According to hybrid DFT (HSE06), C5H6ClNO5 (space group P-1) has a calculated energy band gap of 4.0 eV.
At the hybrid DFT (HSE06) level, SrCaTi2O6 (space group Pmc21) shows a calculated energy band gap of 3.9 eV.
At the hybrid DFT (HSE06) level, rhombohedral Na2HF (space group No. 166) shows a calculated energy band gap of 4.8 eV.
At the HSE06+D3(BJ) level, C26H12Cl4GaSe14 (space group P21/m) (on the lattice of C26H12Cl4GaS14) shows a calculated energy band gap of 0.0 eV.
According to HISS+SOC, rock-salt HfC (space group No. 225) (+1% biaxial strain in the (111) plane) has a calculated energy band gap of 0.0 eV.
According to hybrid DFT (HSE06), CdAs2Cl2 (space group R-3m) has a calculated energy band gap of 1.8 eV.
At the hybrid DFT (HSE06) level, rhombohedral ScLaO3 (space group No. 167) shows a calculated energy band gap of 5.8 eV. Measurements on ScLaO3 (Pnma) find a band gap of 6.0 eV (onset of optical conductivity).
According to DFT (r2SCAN), tetragonal WTaB2 (space group No. 119) has a calculated energy band gap of 0.0 eV.
At the GW (G₀W₀@r2SCAN) level, an ultrathin sheet of ordered SnSe0.5Te0.5 shows a calculated energy band gap of 1.1 eV.
According to hybrid DFT (HSE06), a (110) film of InP (about 10 Å thick) has a calculated energy band gap of 1.7 eV.
At the hybrid DFT (HSE06) level, hexagonal Y2O2Se (space group No. 194) shows a calculated energy band gap of 3.1 eV.
At the hybrid DFT (HSE06) level, rhombohedral ZnSc2O4 (space group No. 160) shows a calculated energy band gap of 4.5 eV.
According to DFT (r2SCAN), orthorhombic Rh5CoW2 (space group No. 38) has a calculated energy band gap of 0.0 eV.
According to revTPSS, NiAs-type SnPt (space group No. 194) (+1.5% biaxial strain in the (0001) plane, other dimensions held) has a calculated energy band gap of 0.0 eV. When unstrained SnPt (B8_1, P63/mmc) is measured, the band gap is 0 eV (a metal, no gap).
At the hybrid DFT (HSE06) level, orthorhombic In2Ag2Sr (space group No. 62) shows a calculated energy band gap of 0.0 eV.
According to hybrid DFT (HSE06), α-SnSe (space group Pnma) (+1.6% uniaxial strain along [100], other dimensions held) has a calculated energy band gap of 1.0 eV. Experiment gives unstrained SnSe (orthorhombic Pnma layered) a band gap of 0.86 eV (300 K, earlier reports).
According to hybrid DFT (HSE06), Sr8As5H (space group I-4) has a calculated energy band gap of 2.0 eV.
At the GAM level, hexagonal AgCuSi4N6 (space group No. 187) shows a calculated energy band gap of 0.4 eV.
At the r2SCAN+U level, rhombohedral Pu3NpBa4O12 (space group No. 148) shows a calculated energy band gap of 1.4 eV.
According to DFT (r2SCAN), orthorhombic SnHg5Ca5Li (space group No. 44) (on the lattice of LiCa5Zn5Sn) has a calculated energy band gap of 0.0 eV.
At the HISS level, SrRh2SiGe (space group P4/nmm) shows a calculated energy band gap of 0.0 eV.
According to DFT (r2SCAN), trigonal Sn2TiSc3N2 (space group No. 156) (+0.8% biaxial strain in the (0001) plane) has a calculated energy band gap of 0.0 eV.
According to DFT (r2SCAN), rhombohedral Rh3Zr2Y2 (space group No. 166) (+1% biaxial strain in the (0001) plane) has a calculated energy band gap of 0.0 eV.
According to hybrid DFT (HSE06), orthorhombic Sm2CN3Cl (space group No. 65) (remark: 4f levels left out) has a calculated energy band gap of 2.7 eV.